monoclinic Cu2HgSiTe3Se in Cm, #8, tellurium vacancy (V(Te)), Wyck. 2a, frac. coords. 0.64 0 0.21 by r2SCAN+rVV10 with HSE06 band edges (remark: further charges may be stable) -> unpaired-electron count n_unp at a net charge of -1 1
monoclinic SrMgB2O5 in P21/c, #14, oxygen interstitial (O(i)) by HSE06 (remark: further charges may be stable) -> (0/2-) CTL above the VBM 2.56 eV, (0/2-) CTL below the CBM 4.07 eV
Cd4TeSeS2 in I-42m by r2SCAN and r2SCAN+rVV10 (remark: signs depend on the cell's orientation) -> r41^ion -0.88 pm/V, r63^ion -0.83 pm/V
RbSrScCl6 in P-31c by HSE06 -> computed direct band gap 5.89 eV, computed fundamental gap including spin–orbit effects 5.88 eV
triclinic C23H27N3O3S in P1, #1 by r2SCAN+rVV10 -> energy above the convex hull 168 meV/atom, crystal binding energy relative to isolated atoms 4.83 eV/atom, mass density 1.39 g/cm3
tetragonal intermetallic TaVMoRu in P4mm, #99, (100) biaxial strain, ε = +1.5% by r²SCAN -> wavenumber of the lowest-lying optical phonon at the Brillouin zone centre (negative if imaginary) 119.0 1/cm
RbLa2CoO5 in P4/mbm by r2SCAN+U -> computed energy gap 2.28 eV
monoclinic Na2Mn2Si2O7 in P21/c, #14 by r2SCAN+U -> antiferromagnetic-to-paramagnetic transition temperature 19 K, mean-field ordering temperature 71 K, paramagnetic Curie temperature θp -69 K, magnon bandwidth W 8.0 meV, maximum spin-wave velocity 2.9 km s⁻¹ [expt.: Na2Mn2Si2O7 (phase not stated): Néel temperature = 26 K]
cubic intermetallic PdCu7 in Fm-3m, #225 by GFN1-xTB (tight binding) -> mean atomic volume 13.9 A^3/atom
trirutile-type magnesium tantalate, (001) biaxial strain, ε = -4.5% by HSE06 -> computed energy gap 4.78 eV [expt.: MgTa2O6 (P42/mnm): optical gap = 4.28 eV (at an unstated temperature, from the absorption edge in transmission, on a single crystal)]
Ca4AsPO in I4mm, electrons by r2SCAN + spin-orbit coupling -> Seebeck coefficient (1e+18 cm⁻³ doping, 900 K) -522 μV K⁻¹, Seebeck coefficient (1e+19 cm⁻³ doping, 900 K) -326 μV K⁻¹, Seebeck coefficient (1e+20 cm⁻³ doping, 900 K) -150 μV K⁻¹
orthorhombic K2AgTaSe4 (potassium silver tantalum selenide) in Fddd, #70 by r2SCAN+rVV10 -> energy above the convex hull 0.0 meV/atom, crystal binding energy relative to isolated atoms 4.07 eV/atom, mass density 4.76 g/cm3, formation enthalpy with spin-orbit coupling -1.052 eV/atom